First-principles data

Co$_{2}$Fe$_{4}$Ti$_{7}$ [C2/m, #12]
functional: DFT (PBEsol)
net magnetic moment μ: 0.3 μ_B/atom

YbIr6Si4 [P-6m2]
functional: r2SCAN meta-GGA
DOS at E$_{F}$ with SOC: 0.87 per eV per atom

Ga2O3 [Pbcn]
functional: HSE06 hybrid DFT
remark: without LO-TO splitting
highest Γ-point phonon frequency: 741 1/cm
measured: Ga2O3 (C2/m): highest zone-centre phonon = 767 cm⁻¹ (at room temperature, by Raman scattering, on a single crystal)

Te$_{2}$SO$_{7}$ [Pmn2$_{1}$, #31]
functional: r²SCAN+rVV10 and r²SCAN
elastic stiffness constant C$_{11}$: 115 GPa
elastic stiffness constant C$_{12}$: 54.5 GPa
elastic stiffness constant C$_{13}$: 27.5 GPa
elastic stiffness constant C$_{22}$: 97.2 GPa
elastic stiffness constant C$_{23}$: 26.3 GPa
elastic stiffness constant C$_{33}$: 40.8 GPa

IrNi$_{2}$ [I4/mmm, #139]
functional: r2SCAN meta-GGA
CIE 1976 lightness: 86
a* value: 3
CIELAB yellow-blue coordinate b*: 1
C* value in CIELAB color space: 3

WS$_{2}$ monolayer on a Ru(11$\bar{2}$0) electrode
functional: r²SCAN+rVV10
W$_{ad}$ (unrelaxed): 1.70 J/m²
interfacial spacing: 2.15 Å
work function Φ of the contact: 4.45 eV
change in vacuum level upon adsorption of the 2D material: 0.226 eV

Sn$_{2}$Cu$_{2}$Co [P3m1, #156], pressurized to 16 GPa
functional: r2SCAN meta-GGA
remark: without LO-TO splitting
highest Γ-point phonon frequency: 276 1/cm

P2/c ZnWO4(110) on P42/nmc ZrO2(001)
functional: r²SCAN+rVV10
ideal work of separation: 1.17 J/m²
minimum distance across the interface d$_{min}$: 1.96 Å
interface dipole barrier: 0.510 eV

BaHfSi3O9 [#188], niobium substitutional on hafnium
functional: r²SCAN with HSE06 band edges
ZPL position for hole capture by a center of charge 0: 4.11 eV
lattice relaxation energy for hole capture by the 0 charge state: 1.16 eV
mean phonon energy of the q → q + 1 hole-capture transition with q = 0: 95 meV
lower bound to the Huang-Rhys S factor for hole capture at a centre in charge state 0: 12.2
emission maximum assuming radiative hole capture by a center of charge 0: 2.95 eV

MoHf$_{2}$SiC$_{4}$ [P3m1, #156]
functional: DFT (PBEsol)
remark: without LO-TO splitting
highest Γ-point phonon frequency: 771 1/cm

FeCoLaCaO$_{6}$ [Pc, #7]
functional: r²SCAN+U shifted to the HSE06 gap
calculated energy difference ΔE (absorption onset minus band gap): 0.61 eV
photon energy at which the direct absorption coefficient reaches 10 μm⁻¹: 1.88 eV
α$_{dir}$(589 nm): 56 per μm
maximum theoretical PV efficiency for a 0.5-micrometer-thick absorber (direct absorption only): 15.7 %

PdMgTe [F$\bar{4}$3m, #216]
functional: r2SCAN meta-GGA
CIE 1976 lightness: 65
a* value: 0.00
CIELAB yellow-blue coordinate b*: -1
C* value in CIELAB color space: 1

vertical InSe/MoSeTe heterostructure of monolayers
functional: HSE06 with r²SCAN's spin-orbit shift
calculated energy gap of MoSeTe: 1.592 eV
calculated energy gap of InSe: 2.388 eV

Ca2Al2O5 [Ima2], interstitial Al, in the growth that favours it most
functional: r²SCAN with HSE06 band edges
remark: further charges may be stable
defect formation energy E^f for a mid-gap Fermi level: 1.97 eV

PbSnSeTe [R-3m], Sb substituting for Te (next to 6 Pb), 1 in 8
functional: r2SCAN meta-GGA
lattice parameter a: 4.416 Å
c-axis length: 43.45 Å
average distance from the dopant site to its 6 nearest neighbors: 3.133 Å
volume change per atom: -1.054 %

C$_{2}$H$_{2}$KN$_{5}$O$_{2}$ [P2$_{1}$/c, #14]
functional: r²SCAN+rVV10
electric field gradient V$_{zz}$ at K: -1.11 ×10²¹ V/m²
EFG asymmetry parameter η at the K site: 0.33
absolute value of eQV_zz/h at the potassium nucleus: 1.62 MHz
max. NQR freq. (K): 0.826 MHz